Simulation summary

crystal & space group & system & experiment & functional & remark & result \\
\hline
CoPS & Pbca & - & - & r²SCAN+SOC & The undoped crystal's own electrons and holes change the coefficient by 10 μV/K or more up to 10¹⁸ per cm³ at 900 K, and the second set's often at heavier doping and lower temperature too. Those values hang on the gap, and on giving electrons and holes the same relaxation time. r2SCAN usually makes a gap too narrow. HSE06 gives these bands a gap of 1.88 eV & intrinsic conductivity normalised by the relaxation time τ at 600 K 9.1e-05 ×10¹⁸ per Ω m s; intrinsic conductivity normalised by the relaxation time τ at 900 K 0.0086 ×10¹⁸ per Ω m s \\
Ca2In2S5 & P-3m1 & +0.8% biaxial strain in the (0001) plane & - & r²SCAN+D3(BJ) & - & lowest q = 0 optical phonon frequency ν_opt (minus sign if imaginary) 31.99 cm^-1 \\
SrGaTaO5 & C2/c & iron incorporated on the tantalum sublattice & - & r²SCAN with HSE06 band edges & - & (-3/-2) defect level above the top of the valence band 4.87 eV \\
chalcopyrite AgGaSe2 & I-42d & - & - & r²SCAN+SOC & - & valence-band spin-orbit splitting Δ_SO 0.22 eV; spin-splitting energy ΔE (VB) 27 meV; coefficient α of the SOC-induced valence-band spin splitting 0.40 eV Å; conduction band spin-splitting energy 0.00 meV; CB spin-splitting coefficient α 0.09 eV Å \\
PtCuAg & P3m1 & - & - & r2SCAN & - & lightness in the CIE L*a*b* color space 83; a* 1; yellowness (b*) 5; colour coordinate C* (CIELAB) 5 \\
GaAs1−xSbx (x = 0.25)–In0.0625Al0.25Ga0.6875As0.9375Sb0.0625 heterointerface, strained to GaAs (001) & - & - & - & HSE06+SOC & - & E_c(second layer) - E_c(first layer) 0.0887 eV; E_v(first layer) - E_v(second layer) 0.388 eV; calculated E_g(first layer) 0.941 eV; calculated E_g(second layer) 1.42 eV \\
InAl4N5 & R-3m & - & Al0.8In0.2N (alloy, P63mc): band gap = 4.44 eV (film, in the basal plane, 300 K, spectroscopic ellipsometry) & mTASK & - & calculated smallest valence-to-conduction band gap at the same k-point 4.485 eV \\
ordered W0.5Mo0.5P1.25As0.75 & Cm & - & - & r2SCAN & - & ΔH_f -0.33 eV per atom \\
La2O3 & Pnma & - & La2O3 (Ia-3): volume = 18.62 Å³/atom (diffraction) & HSE06 & - & V/N 15.7 Å³/atom \\
RuCu2 & P-3m1 & - & - & RPA@PBEsol & doubtful: it includes the strain energy of another functional's geometry & ΔH_f 0.20 eV per atom \\
Rh2PdSn & Fm-3m & - & - & r2SCAN & - & avg. spin mag. moment per Rh (own + induced) 0.37 μ_B \\
PdAgAu2 & Fm-3m & - & - & r2SCAN & - & absorption cross section per particle volume (C_abs/V) for a small sphere immersed in water, 400 to 700 nm 23 μm²/μm³; absorption cross section per particle volume (C_abs/V) for a small sphere immersed in water, 700 to 1350 nm 5.7 μm²/μm³ \\